Computed values

[r2SCAN+rVV10] C10H17O2PS (space group C2): volume = 9.0 Å³ per atom
[DFT (LDA)] Cd3ZnS4 (space group Amm2): volume = 22.2 Å³ per atom
[r2SCAN+rVV10] LaY3As4 (space group Cmmm): volume = 25.7 Å³ per atom
[DFT (r2SCAN)] BaSrAuGe3 (space group Fmmm): volume = 26.5 Å³ per atom
[DFT (r2SCAN)] VPd5Pt4 (space group C2/m): volume = 14.9 Å³ per atom
[r2SCAN+U] Cs2MnO3 (space group Cmce): volume = 21.9 Å³ per atom
[vdW-DF2] BaCaLaN2 (space group P2/m): volume = 26.4 Å³ per atom
[hybrid DFT (HSE06)] C38-type MnAlGe, at 20 GPa: volume = 13.3 Å³ per atom; vs experimental value: MnAlGe (P4/nmm) at ambient pressure: volume = 15.15 Å³/atom (diffraction)
[r2SCAN+U] SrAmHfTiO6 (space group F-43m): volume = 12.9 Å³ per atom
[DFT (r2SCAN)] LaCe2CuN4 (space group Cmcm): volume = 15.0 Å³ per atom
[DFT (r2SCAN)] La8CoIrPt2 (space group P2/m): volume = 32.5 Å³ per atom
[vdW-DF-cx] Zr2Sn2PtS10 (space group P-3m1), at 0.5 GPa: volume = 21.1 Å³ per atom
[DFT (PBEsol)] Nb3Cu2 (space group I4/mmm): volume = 15.3 Å³ per atom
[DFT (r2SCAN)] Ta3V2Mo (space group Cmmm): volume = 16.3 Å³ per atom
[CHGNet 0.3.0+D3(BJ) (machine-learned potential)] ilmenite-type MgGeO3 (space group R-3), -2% uniaxial strain along [0001]: volume = 9.8 Å³ per atom; vs experimental value: unstrained MgGeO3 (R-3): volume = 9.67 Å³/atom (diffraction)
[PET-OMAD-S (machine-learned potential)] IrSnTe4 (space group C2/m), +4.5% uniaxial strain along [001]: volume = 27.0 Å³ per atom
[r2SCAN+rVV10] RaSr3Br8 (space group I4/mmm): volume = 34.9 Å³ per atom
[DFT (r2SCAN)] HgTl2Cl2 (space group I4/mmm): volume = 36.3 Å³ per atom
[DFT (r2SCAN)] Hf4CO (space group P21/c): volume = 15.7 Å³ per atom
[DFT (r2SCAN)] Hf5ZrFe4 (space group P4/mmm): volume = 16.9 Å³ per atom
[optB88-vdW] ZnGe2 (space group Fm-3m): volume = 20.0 Å³ per atom
[DFT (r2SCAN)] Pd7Cu (space group I4/mmm): volume = 14.5 Å³ per atom
[DFT (PBEsol)] Ti3Co2 (space group P4/mmm): volume = 13.4 Å³ per atom
[DFT (PBE)] rock-salt GdAs: volume = 25.7 Å³ per atom; vs experimental value: volume = 25.08 Å³/atom (diffraction)